Q: What does r2SCAN give for the TiVGaN(011̄1) surface (No. 164)?
A: The surface formation energy is 1.94 J m⁻².

Measurements on ScNi (Pm-3m) find a volume of 15.94 Å³/atom (diffraction).
Task: estimate the LDA result for ScNi (No. 221).
Answer: volume per atom 14.7 Å³/atom